Computed values

Task: estimate the DFT-r2SCAN result for B4 Ca2 Co5 (space group No. 69).
Answer: electric field gradient (EFG) Vzz at calcium nuclei 3.77 ×10²¹ V/m², asymmetry parameter of the electric field gradient at Ca 0.87, Ca quadrupolar coupling constant CQ (absolute value) 3.72 MHz, highest Ca NQR frequency 0.733 MHz, electric field gradient (EFG) Vzz at boron nuclei 0.67 ×10²¹ V/m² and asymmetry parameter of the electric field gradient at B 0.35

Task: estimate the DFT-r2SCAN result for Ir-193 Moessbauer spectrometry of Ga3 Ir2 Sr2 (space group No. 12).
Answer: Ir Mössbauer isomer shift with respect to iridium metal 0.40 mm/s

Task: estimate the rSCAN result for Ga1 S1 (space group No. 166).
Answer: calculated direct gap Eg,dir 2.136 eV
In the lab, Ga1 S1 (3-layer polytype, R-3m) shows a band gap of 2.55 eV (film, room-temperature photoluminescence).

Task: estimate the r²SCAN+rVV10 result for melt-quenched amorphous Ge8Se60Te32 (remark: a learned potential made the glass; this method failed its lab check; its conductivities tend to be low).
Answer: Allen–Feldman thermal conductivity κAF at T = 100 K 0.127 W/(m·K), Allen–Feldman thermal conductivity κAF at T = 150 K 0.132 W/(m·K), Allen–Feldman thermal conductivity κAF at T = 200 K 0.134 W/(m·K), Allen–Feldman thermal conductivity κAF at T = 250 K 0.135 W/(m·K), Allen–Feldman thermal conductivity κAF at T = 400 K 0.136 W/(m·K) and Allen–Feldman thermal conductivity κAF at T = 500 K 0.136 W/(m·K)

Task: estimate the DFT-r2SCAN result for the (10-10) surface of Ga6 Mn1 N6 V11 (space group No. 157).
Answer: surface energy 2.0 J/m²

Task: estimate the DFT-r2SCAN result for Al2 Ni3 (space group No. 194).
Answer: hyperbolic window width 0.00 eV and average interband ε₂ between 800 and 2500 nm 57

Q: What does r²SCAN+U give for Hf1 O6 V2 (space group No. 12)?
A: The 44 component of the elastic stiffness tensor in Voigt notation is 84.3 GPa, the 55 component of the elastic stiffness tensor in Voigt notation is 50.5 GPa, the 66 component of the elastic stiffness tensor in Voigt notation is 36.1 GPa, the 15 component of the elastic stiffness tensor in Voigt notation is -54.7 GPa, the 25 component of the elastic stiffness tensor in Voigt notation is 6.8 GPa and the 35 component of the elastic stiffness tensor in Voigt notation is -51.6 GPa.

Q: What does DFT-HSE06 give for Cs2SnBr4Cl2 (space group C2/m)?
A: The calculated Eg (direct) is 2.78 eV, the calculated SOC-corrected band gap is 2.74 eV and the calculated direct band gap with SOC is 2.74 eV.

Task: estimate the r²SCAN+U result for Cr1 O6 Tb1 Te1 (space group No. 163).
Answer: average self-force constant of Tb 181 N/m, average self-force constant of Cr 401 N/m, average self-force constant of Te 753 N/m and average self-force constant of O 238 N/m

Q: What does DFT-r2SCAN give for As2 P1 Y3 (space group No. 164)?
A: The 11 component of the elastic stiffness tensor in Voigt notation is 159 GPa, the 12 component of the elastic stiffness tensor in Voigt notation is 40.6 GPa, the 13 component of the elastic stiffness tensor in Voigt notation is 52.8 GPa, the 33 component of the elastic stiffness tensor in Voigt notation is 147 GPa, the 44 component of the elastic stiffness tensor in Voigt notation is 71.4 GPa and the 14 component of the elastic stiffness tensor in Voigt notation is 17.0 GPa.

Task: estimate the DFT-r2SCAN result for Nb5 Sn3 Zn1 (space group No. 193).
Answer: ε1 at 633 nm 1.1 and optical dielectric constant (imaginary part, 633 nm) 18

Task: estimate the r²SCAN+rVV10 result for Tl2CeAcS4 (space group P2/m).
Answer: volume 30 Å^3/atom